BaGaN (P4/nmm, tetragonal) by vdW-DF3-opt2 => formation energy -0.63 eV/atom
Ag8Ge4Hg3PtS8Te8 (C2, monoclinic) by r2SCAN meta-GGA => formation energy -0.17 eV/atom
Cs2Ag2HfS4 (P42/mcm) by r2SCAN+rVV10 => formation energy -1.24 eV/atom
Ge4Hf2Pd4Sc (Immm, orthorhombic) by r2SCAN meta-GGA => formation energy -0.76 eV/atom
Ag2HgS2Se2Si (C2, monoclinic) by r2SCAN meta-GGA => formation energy -0.38 eV/atom
Au3CaY2 (P4/mmm, tetragonal) by DFT (PBEsol) => formation energy -0.83 eV/atom
Bi2PtSc6 (P-62m, hexagonal) by r2SCAN meta-GGA => formation energy -0.78 eV/atom
PdTi2Zn8 (C2/m, monoclinic) by r2SCAN meta-GGA => formation energy -0.21 eV/atom
AuBiOSe (P4/nmm) by r2SCAN+D3(BJ) => formation energy -0.60 eV/atom
ordered K0.5Na1.5Se (P-4m2, tetragonal) by DFT (PBEsol) => formation energy -1.02 eV/atom
Ti6C5O (C2/m) by r2SCAN meta-GGA => formation energy -1.34 eV/atom
Rb2Th(BO3)2 (R-3m) by r2SCAN meta-GGA => formation energy -2.90 eV/atom
potassium nitrate phase II by HSEsol => formation energy -1.06 eV/atom [experiment: formation enthalpy -117.76 kcal/mol (niter, 298 K)]
Cd2F7Na2Rb (I4/mmm, tetragonal) by r2SCAN meta-GGA => formation energy -2.71 eV/atom
Ir2Si2Sr (I4/mmm, tetragonal) by OFR2 => formation energy -0.90 eV/atom
F6Fr2Ti (P-3m1, trigonal) by r2SCAN+U => formation energy -3.49 eV/atom
Cu3ZnCr8Se16 (R3m) by r2SCAN meta-GGA => formation energy -0.75 eV/atom
GaNb4Te8 (F-43m, cubic) by TM => formation energy -0.48 eV/atom
AgBHg2SSe3 (Pmn2_1, orthorhombic) by PBEsol+D3(BJ) (remark: doubtful: it includes the strain energy of another functional's geometry) => formation energy -0.15 eV/atom
As2NaO7Sc (C2, monoclinic) by SevenNet-l3i5 (machine-learned potential) => formation energy -1.92 eV/atom
CHoN2O2Tb (P3m1, trigonal) by r2SCAN meta-GGA => formation energy -2.43 eV/atom
AlNaSi (P4/nmm, tetragonal) by r2SCAN meta-GGA => formation energy -0.15 eV/atom
Al3Fe4Mn (P4/mmm, tetragonal) by r2SCAN meta-GGA => formation energy -0.14 eV/atom
BiNa2Se4Sm (P2/m, monoclinic) by r2SCAN+rVV10 => formation energy -1.42 eV/atom
Bi2CaO6Sr (R3, rhombohedral) by DFT (PBEsol) => formation energy -1.91 eV/atom
La8RuGe2 (C2/m) by r2SCAN meta-GGA => formation energy -0.44 eV/atom
Mo2Zr Laves phase by BEEF-vdW => formation energy -0.13 eV/atom [experiment: formation enthalpy -17.4 kJ/mol (powder, high-temperature direct synthesis calorimetry)]
Co2GeSi2V (P4/mmm, tetragonal) by DFT-LDA (remark: doubtful: it includes the strain energy of another functional's geometry) => formation energy -0.34 eV/atom
Cu2ZnTiS2Se2 (Fmm2) by DFT (PBEsol) => formation energy -0.66 eV/atom
ordered SnS0.75Te0.25 (C2/m, monoclinic) by r2SCAN meta-GGA => formation energy -0.35 eV/atom
KMn5S8 (P-1, triclinic) by r2SCAN meta-GGA => formation energy -0.99 eV/atom
ZrNi2Zn (P63/mmc) by r2SCAN meta-GGA => formation energy -0.43 eV/atom